According to r2SCAN+rVV10, As2P (No. 8) (remark: without LO-TO splitting) has a highest phonon wavenumber at q = 0 (without LO–TO splitting) of 384 cm⁻¹.

At the PBEsol level, BrCsF2 (No. 166) (remark: without LO-TO splitting) shows a highest phonon wavenumber at q = 0 (without LO–TO splitting) of 454 cm⁻¹.

At the PBEsol level, C3N6Y2 (No. 12) ((001) in-plane biaxial strain of -1.5%) (remark: without LO-TO splitting) shows a highest phonon wavenumber at q = 0 (without LO–TO splitting) of 2092 cm⁻¹.

At the r2SCAN level, B3 BeTe (remark: without LO-TO splitting) shows a highest phonon wavenumber at q = 0 (without LO–TO splitting) of 456 cm⁻¹. When BeTe (F-43m) is measured, the highest zone-centre phonon is 461 cm⁻¹ (film, Raman scattering).

At the r2SCAN+rVV10 level, double perovskite BiCl6Cs2Na (remark: has imaginary modes; without LO-TO splitting) shows a highest phonon wavenumber at q = 0 (without LO–TO splitting) of 288 cm⁻¹. When BiCl6Cs2Na (Fm-3m) is measured, the highest zone-centre phonon is 286 cm⁻¹ (film, Raman).

At the PBEsol level, In3S3Sb (No. 8) (remark: without LO-TO splitting) shows a highest phonon wavenumber at q = 0 (without LO–TO splitting) of 334 cm⁻¹.

According to LDA, MnSn2 (P4/mmm) (remark: not the ground state; without LO-TO splitting) has a highest phonon wavenumber at q = 0 (without LO–TO splitting) of 211 cm⁻¹.

At the PBEsol level, Cl6CsLiSn (No. 149) (remark: without LO-TO splitting) shows a highest phonon wavenumber at q = 0 (without LO–TO splitting) of 315 cm⁻¹.

At the r2SCAN level, A15 GaV3 (remark: without LO-TO splitting) shows a highest phonon wavenumber at q = 0 (without LO–TO splitting) of 265 cm⁻¹.

At the MACE-MPA-0 (machine-learned potential) level, Ag3As (No. 59) (remark: without LO-TO splitting) shows a highest phonon wavenumber at q = 0 (without LO–TO splitting) of 136 cm⁻¹.

According to PET-OMat-S (machine-learned potential), Ta10NbV (C2/m) (remark: without LO-TO splitting) has a highest phonon wavenumber at q = 0 (without LO–TO splitting) of 190 cm⁻¹.

At the rVV10 level, Bi2BrISe2 (No. 6) (remark: without LO-TO splitting) shows a highest phonon wavenumber at q = 0 (without LO–TO splitting) of 166 cm⁻¹.

According to r2SCAN+U, Sr3VSi2O8 (P-3m1) (remark: has imaginary modes; without LO-TO splitting) has a highest phonon wavenumber at q = 0 (without LO–TO splitting) of 1037 cm⁻¹.

According to PBEsol, Ca6O2Se3 (No. 12) ((001) in-plane biaxial strain of -1%) (remark: without LO-TO splitting) has a highest phonon wavenumber at q = 0 (without LO–TO splitting) of 308 cm⁻¹.

At the MACE-MPA-0+D3(BJ) (machine-learned potential) level, S3Se3TiZr2 (No. 156) (in the unit cell of HfZr2S3Se3) (remark: without LO-TO splitting) shows a highest phonon wavenumber at q = 0 (without LO–TO splitting) of 305 cm⁻¹.

According to PET-OMAD-S (machine-learned potential), Ga4InSb5 (No. 82) (remark: without LO-TO splitting) has a highest phonon wavenumber at q = 0 (without LO–TO splitting) of 211 cm⁻¹.